γ-Si$_{3}$N$_{4}$ (Fd$\bar{3}$m) / optB88-vdW / sound velocity, longitudinal 12.6 km/s / speed of sound (shear) 7.99 km/s / Debye temperature (Θ$_{D}$) 1272 K; vs expt.: longitudinal speed of sound 12.55 km/s (cubic spinel (gamma), ceramic, Brillouin scattering), transverse speed of sound 7.84 km/s (cubic spinel (gamma), ceramic, Brillouin scattering); Si3N4 (phase not stated): Debye temperature 1248 K
α-Ti (P6$_{3}$/mmc) / r2SCAN / sound velocity, longitudinal 6.41 km/s / speed of sound (shear) 3.41 km/s / Debye temperature (Θ$_{D}$) 439 K; vs expt.: longitudinal speed of sound 6260 m/s (293 K), transverse speed of sound 3.125 km/s (polycrystal, 295 K), Debye temperature 426 K (hexagonal, approximate)
amorphous Si$_{0.79}$B$_{0.21}$O$_{x}$N$_{y}$ (N/(N+O) = 0.18) / r²SCAN+rVV10 (remark: a learned potential made the glass) / longitudinal elastic wave speed 6.39 km/s / transverse elastic wave velocity 3.74 km/s
β-GaS (P63/mmc) / PBE+D3 / sound velocity, longitudinal 4.01 km/s / speed of sound (shear) 2.34 km/s / Debye temperature (Θ$_{D}$) 255 K; vs expt.: Debye temperature 215 K (hexagonal)
normal spinel MgAl$_{2}$O$_{4}$ / SCAN / sound velocity, longitudinal 9.87 km/s / speed of sound (shear) 5.48 km/s / Debye temperature (Θ$_{D}$) 850 K; vs expt.: longitudinal speed of sound 9.95 km/s (300 K, isotropic average from single-crystal moduli), transverse speed of sound 5.522 km/s (spinel, single crystal, 298 K, natural spinel disordered by heat treatment, isotropic average from single-crystal elastic constants, resonant ultrasound), Debye temperature 887 K (spinel, from elastic constants)
tellurobismuthite (Bi$_{2}$Te$_{3}$) / vdW-DF2 / sound velocity, longitudinal 2.39 km/s / speed of sound (shear) 1.37 km/s / Debye temperature (Θ$_{D}$) 127 K; vs expt.: longitudinal speed of sound 2600 m/s (bulk reference value), transverse speed of sound 1.55 km/s (polycrystal, 300 K, resonant ultrasound), Debye temperature 155 K (calorimetric, low-temperature limit)
amorphous Si$_{0.43}$Y$_{0.26}$Al$_{0.24}$B$_{0.07}$O$_{x}$N$_{y}$ (N/(N+O) = 0.2) / r²SCAN+rVV10 (remark: a learned potential made the glass) / longitudinal elastic wave speed 6.51 km/s / transverse elastic wave velocity 3.56 km/s
1T-CrTe$_{2}$ / AM05 / sound velocity, longitudinal 3.01 km/s / speed of sound (shear) 1.68 km/s / Debye temperature (Θ$_{D}$) 188 K
amorphous Si68Al21B11 oxide / r²SCAN+rVV10 (remark: a learned potential made the glass) / longitudinal elastic wave speed 5.61 km/s / transverse elastic wave velocity 3.43 km/s
amorphous Si$_{0.68}$Ca$_{0.2}$B$_{0.12}$O$_{x}$N$_{y}$ (N/(N+O) = 0.6) / r²SCAN+rVV10 (remark: a learned potential made the glass) / longitudinal elastic wave speed 7.51 km/s / transverse elastic wave velocity 4.26 km/s